LaIrSi3 (I4mm): theory against experiment

Lattice constant c. Calculations give 9.894 Å with PBE, 9.817 Å with PBEsol and 9.871 Å with r²SCAN. Measurements give 9.839 Å, 9.83 Å (diffraction) and 9.838 Å (diffraction).

Superconducting temperature. Calculations give 0.8 K with anisotropic Eliashberg theory in r2SCAN and 0.6 K with isotropic Eliashberg theory in r2SCAN. In the lab it is 0.72 K (from the heat capacity's jump, on a polycrystal) and 0.9 K.

Volume. Calculations give 18.34 Å³/atom with PW91, 18.32 Å³/atom with MACE-MPA-0 (machine-learned potential), 18.15 Å³/atom with optB86b-vdW+U, 18.62 Å³/atom with optB88-vdW, 18.29 Å³/atom with PBE, 17.95 Å³/atom with OFR2, 17.78 Å³/atom with PBEsol, 17.67 Å³/atom with PET-OMAD-S (machine-learned potential), 17.94 Å³/atom with HSE06, 17.66 Å³/atom with AM05, 17.52 Å³/atom with LDA, 18.12 Å³/atom with r2SCAN+SOC, 18.28 Å³/atom with PET-OMat-S (machine-learned potential) and 18.15 Å³/atom with r²SCAN. Experiment gives 17.99 Å³/atom (diffraction) and 18.04 Å³/atom (diffraction).

Electron-phonon coupling. Calculations give 0.43 with linear response in r2SCAN. In the lab it is 0.41 (by McMillan's formula).

Heat capacity at 300 K. Calculations give 114 J/(K mol LaIrSi3) with PBEsol, 115.5 J/(K mol LaIrSi3) with PET-OMAD-S (machine-learned potential), 114.5 J/(K mol LaIrSi3) with PBEsol, quasi-harmonic to first order, at constant pressure, with the electrons' part, if any and 114.5 J/(K mol LaIrSi3) with PBEsol, quasi-harmonic to first order, at constant pressure. Experiment gives 106 J/(mol K) (heat capacity, BaNiSn3-type tetragonal, ceramic, 300 K, relaxation calorimetry).

Lattice constant a. Calculations give 4.299 Å with PBE, 4.256 Å with PBEsol and 4.287 Å with r²SCAN. Measurements give 4.278 Å (BaNiSn3 type, powder x-ray diffraction), 4.282 Å (diffraction) and 4.278 Å (diffraction).

Debye temperature. Calculations give 389 K with r²SCAN, 385.2 K with PBEsol and 336.2 K with PET-OMAD-S (machine-learned potential). In the lab it is 385 K (calorimetric).

Band gap. Calculations give 0.00 eV with optB86b-vdW+U, 0.00 eV with LDA (VWN), 0.00 eV with OFR2, 0.00 eV with vdW-DF2, 0.00 eV with LDA, 0.00 eV with PBE, 0.00 eV with r2SCAN+SOC, 0.00 eV with r²SCAN, 0.00 eV with optB88-vdW, 0.00 eV with r2SCAN+rVV10, 0.00 eV with RPBE, 0.00 eV with PBEsol, 0.00 eV with HSE06 and 0.00 eV with revPBE. In the lab it is 0 eV (a metal, no gap).